Computed values

We ran OFR2 on Ir₂Lu (Fd3̄m, #227) and found that its unit-cell edge length a is 7.435 Å. In experiments on it, a = 7.453 Å (diffraction).
We ran r2SCAN+rVV10 on AgBSe₂ (P2₁, #4) and found that its bandgap pressure coefficient αP is -138 meV/GPa, its theoretical band gap volume deformation potential is 2.69 eV, its theoretical aV (lowest direct gap) is 2.88 eV and its bulk modulus of elasticity is 19.5 GPa.
We ran WC on Cs2RhBr5 (P4/mmm) (on the lattice of Cs2RhCl5) (remark: doubtful) and found that its density of states N(E) averaged over approximately EF ± 0.2 eV is 0.732 states/eV per atom.
We ran r2SCAN+rVV10 on U₂CeTl₂S₆ (C2/m, #12) and found that its electronic density of states at the Fermi level N(EF) is 0.29 per eV per atom.
When SnYRbS₃ (Pnma, #62) is calculated with r2SCAN+rVV10, the sulfur 3p occupation number per atom is 4.8 and the centre of gravity of the occupied S 3p states with respect to the top of the valence band is -2.64 eV.
We ran r2SCAN+rVV10 on Li4Y3NpTe8 (R-3m) and found that its magnetic moment at the Np site is 3.80 μ_B.
We ran r2SCAN with HSE06 band edges on interstitial N in ScGa7N8 (Cm) (in the growth that favours it most) and found that its formation energy with the Fermi level at midgap is 4.76 eV.
When Co₂Sr₃O₄Cl₂ (I4/mmm, #139) is calculated with HSE06, the theoretical Eg^dir is 3.31 eV.
When PtTa₂Se₇ (C2/m, #12) is calculated with r2SCAN with spin–orbit coupling (remark: The undoped crystal's own electrons and holes change the coefficient by 10 μV/K or more up to 10²⁰ per cm³ at 300 K, up to 10²¹ at 600 K and up to 10²¹ at 900 K, and the second set's often at heavier doping and lower temperature too. Those values, of which some even have their sign reversed, hang on the overlap, and on giving electrons and holes the same relaxation time. r2SCAN can close a real gap. HSE06 gives these bands no gap), the zero-doping Seebeck coefficient at 300 K in the third most conductive principal direction is 1 μV/K, the zero-doping Seebeck coefficient at 600 K in the third most conductive principal direction is 11 μV/K and the zero-doping Seebeck coefficient at 900 K in the third most conductive principal direction is 41 μV/K.
When YCaBa₂Se₄ (P2/m, #10) is calculated with r2SCAN+rVV10, the volume per atom is 29.5 A^3/atom.
When the (100) surface of SrIr4B4 (P42/n) is calculated with r2SCAN, the work function is 3.10 eV.
We ran PBEsol on FeY₂C (Immm, #71) ((110)-layered antiferromagnetic order) and found that its density of states N(E) averaged over approximately EF ± 0.4 eV is 0.848 states/eV per atom, its maximum spin magnetic moment on a single atom is 1.235 μ_B and its energy relative to the ferromagnetically initialized state is -8.21 meV per Fe atom.
When electrons in the conduction band of Bi₂GeO₅ (C2/c, #15) is calculated with r2SCAN with spin–orbit coupling, the absolute Seebeck coefficient S(T = 900 K) at doping level N = 1e+18 cm⁻³ is -683 μV/K, the absolute Seebeck coefficient S(T = 900 K) at doping level N = 1e+19 cm⁻³ is -484 μV/K, the absolute Seebeck coefficient S(T = 900 K) at doping level N = 1e+20 cm⁻³ is -287 μV/K and the absolute Seebeck coefficient S(T = 900 K) at doping level N = 1e+21 cm⁻³ is -97 μV/K.
We ran N12 on Ga₂Al₂SiO₈ (C2/m, #12) and found that its ⟨ε∞⟩ is 3.222 and its zero-frequency electronic refractive index (directional average) is 1.795.
When the (10-1) surface of Cd15Be8RuO24 (P1) is calculated with r2SCAN, the surface energy per unit area is 0.93 J/m2.
We ran r2SCAN+rVV10 on BPBr₆ (Pnma, #62) and found that its formation energy per atom is -0.52 eV atom⁻¹.